Simulation summary

Calculations on GaAl(BO3)2 in R-3, no. 148 (pH: 7) with a Pourbaix diagram (r2SCAN, with tabulated energies of ions and oxides) yield a thermodynamic driving force for aqueous decomposition at pH 7 and a potential of 1.23 V of 0.08 eV atom⁻¹ and an atomic fraction lost to dissolution or gas evolution at pH 7 and 1.23 V (excluding O and H) of 50 %.